Calculated properties

Task: estimate the DFT-HSE06 result for the lithium barium technetium oxide LiBa3TcO6 (space group C2/c, monoclinic).
Answer: calculated direct band gap 1.46 eV

Task: estimate the DFT-HSE06 result for SrCa2PdO5 (space group Immm).
Answer: calculated direct band gap 1.74 eV and calculated SOC-corrected band gap 1.47 eV

Task: estimate the DFT-HSE06 result for CsNpSiS4 (space group P-1, triclinic).
Answer: calculated direct band gap 3.19 eV

Q: What does DFT-HSE06 give for K2Tl3GaBr6 (space group C2/m)?
A: The calculated direct band gap is 3.12 eV, the calculated SOC-corrected band gap is 2.96 eV and the calculated smallest same-k valence-to-conduction gap with SOC is 2.97 eV.

Q: What does DFT-HSE06 give for the lithium yttrium selenide Li3YSe3 (space group R-3, rhombohedral)?
A: The calculated direct band gap is 3.80 eV and the calculated SOC-corrected band gap is 3.32 eV.

Q: What does DFT-HSE06 give for calcium pyroantimonate (Ca2Sb2O7) (space group Imma, orthorhombic)?
A: The calculated direct band gap is 4.08 eV.

Task: estimate the DFT-HSE06 result for the rubidium neodymium thulium oxide Rb3NdTm2O6 (space group C2/m, monoclinic) (remark: 4f levels left out).
Answer: calculated direct band gap 5.05 eV

Task: estimate the DFT-HSE06 result for Ra(H2S)(SH)2 (space group Pmc21, orthorhombic).
Answer: calculated direct band gap 4.81 eV, calculated SOC-corrected band gap 4.74 eV and calculated smallest same-k valence-to-conduction gap with SOC 4.74 eV

Task: estimate the DFT-HSE06 result for Gd2(SO4)3 (space group R-3c, rhombohedral).
Answer: calculated direct band gap 7.63 eV

Task: estimate the DFT-HSE06 result for Ga2SiTe (space group I-42d).
Answer: calculated direct band gap 1.57 eV

Q: What does HSEsol give for La2MgSiO6 (space group R-3, rhombohedral)?
A: The calculated direct band gap is 5.63 eV, the mass per unit volume is 6.59 g/cc and the E_compound − E_competing phases is 14 meV per atom.

Task: estimate the DFT-HSE06 result for samarium ferroborate (SmFe3(BO3)4) (space group R32, rhombohedral) (remark: 4f levels left out).
Answer: calculated direct band gap 3.75 eV

Task: estimate the DFT-HSE06 result for the cadmium zinc selenide CdZn3Se4 (space group Amm2, orthorhombic).
Answer: calculated direct band gap 2.03 eV and calculated SOC-corrected band gap 1.93 eV
As measured, CdZn3Se4 (alloy, F-43m) has a band gap of 2.46 eV (film, 15 K, photoluminescence).

Task: estimate the HSE06+D3 result for the tungsten molybdenum sulfide WMoS4 (space group Pm, monoclinic).
Answer: calculated direct band gap 2.17 eV, calculated SOC-corrected band gap 1.21 eV, mass per unit volume 6.78 g/cc and E_compound − E_competing phases -2 meV per atom
In the lab, WMoS4 (alloy, P63/mmc) shows a smallest direct gap of 1.85 eV (photoluminescence) and a band gap of 1.4 eV (photoluminescence at ambient conditions).

Task: estimate the DFT-HSE06 result for rhombohedral gadolinium oxyfluoride.
Answer: calculated direct band gap 6.38 eV

Q: What does DFT-HSE06 give for Ba2PN3 (space group Cmce, orthorhombic)?
A: The calculated direct band gap is 2.49 eV and the calculated SOC-corrected band gap is 2.49 eV.